Computed values

Task: estimate the DFT (r2SCAN) result for Mo2Rh9Ir [P-1].
Answer: resistivity–mean free path product along the worst axis 12.0 ×10⁻¹⁶ Ω m²

Task: estimate the dielectric-dependent PBE0 result for ML WS2 with an a-Mg0.8Ba0.2O overlayer (remark: a learned potential made the glass; this method failed its lab check).
Answer: computed band-gap energy of the gate insulator 5.392 eV

Q: What does r2SCAN+U give for Mg2MnNbO6 [P1, No. 1] (T/K = 600)?
A: The cubic-to-harmonic force ratio in percent at classical thermal displacements is 21, the percentage contribution of four-phonon processes to the scattering of heat-carrying phonons is 11 and the percentage of κ_lat carried by phonon coherences is 20.

Q: What does r2SCAN + spin-orbit coupling give for free holes in As4BeSi2Zn [I-4, No. 82]?
A: The peak τ-scaled power factor σS²/τ at 300 K is 9.9 ×10¹⁰ W/(m K² s), the peak τ-scaled power factor σS²/τ at 600 K is 36 ×10¹⁰ W/(m K² s) and the peak τ-scaled power factor σS²/τ at 900 K is 71 ×10¹⁰ W/(m K² s).

Q: What does r2SCAN+D4 give for Ba4PoTe3 [Pm-3m, No. 221] (remark: without LO-TO splitting)?
A: The ω_max(Γ) is 100 cm⁻¹.

Task: estimate the PBE+D3 result for ZrW2O8 [P213] (remark: D3 may have made this false).
Answer: computed energy band gap 3.7 eV
In the lab, it shows an optical gap of 4.0 eV (at an unstated temperature).

Task: estimate the rVV10 result for C14H12N2S4 [P-1, No. 2] (at 4 GPa).
Answer: b lattice parameter 8.497 Å, mass per unit volume 1.827 g cm⁻³, average distance from each atom to its closest neighbor 1.203 Å, min. C–1NN distance 1.083 Å, longest C–neighbour distance in the first coordination sphere 1.470 Å and (V − V0)/V0 -12.96 %

Q: What does DFT (r2SCAN) give for NiPdY3 [C2/m, No. 12]?
A: The unsigned quadrupole coupling constant (QCC) of Pd is 142 MHz and the highest pure quadrupole resonance frequency of palladium is 42.1 MHz.

Task: estimate the DFT (r2SCAN) result for ZrFe4Ag [F-43m].
Answer: Zr 4d orbital occupancy per atom 3.3, normalized first moment of the occupied Zr 4d projected density of states about EF -2.29 eV, Fe 3d orbital occupancy per atom 6.8, normalized first moment of the occupied Fe 3d projected density of states about EF -2.49 eV, Ag 4d orbital occupancy per atom 9.7 and normalized first moment of the occupied Ag 4d projected density of states about EF -5.27 eV

Q: What does DFT (r2SCAN) give for AgInLa2S5 [Cmc21, No. 36]?
A: The powder d_eff is 5.55 pm/V, the max. d_SHG (all polarizations parallel) is 9.59 pm/V and the Miller's rule coefficient Δ is 0.020 pm/V.

Q: What does DFT (r2SCAN) give for green phase BaCuO5Tm2?
A: The elastic shear modulus is 77.9 GPa, the Young's modulus is 198 GPa, the Poisson's ratio is 0.27, the mass per unit volume is 8.69 g cm⁻³, the inverse volume compressibility is 141 GPa and the universal anisotropy index A^U is 0.41.

Task: estimate the DFT (r2SCAN) result for IrMg2RuSn4 [Amm2, No. 38].
Answer: N(EF) with SOC 0.33 per eV per atom

Task: estimate the DFT (r2SCAN) result for Al3AuY3 [C2/m, No. 12].
Answer: net spin moment with SOC 0.43 μB per formula unit

Q: What does DFT (r2SCAN) give for MgNb2Co3Sb3 [Cc]?
A: The Vzz(Mg) is -0.27 ×10²¹ V/m², the Mg quadrupolar asymmetry parameter ηQ is 0.43, the unsigned quadrupole coupling constant (QCC) of Mg is 1.28 MHz and the highest pure quadrupole resonance frequency of magnesium is 0.370 MHz.

Q: What does G0W0+BSE give for CaF6Mn [R-3m, No. 166] (in the SrMnF6 lattice)?
A: The electron–hole binding energy of the lowest direct excitonic state is 4.655 eV, the lowest optically allowed excitonic transition energy is 6.054 eV and the n_BSE(589 nm) is 1.560.

Q: What does r2SCAN+rVV10 with HSE06 band edges give for P on S's site in stibnite Sb2S3 [Pnma] (site 4c at 0.38 0.25 0.56)?
A: The PL FWHM (300 K, electron capture, initial charge 0) is 0.37 eV.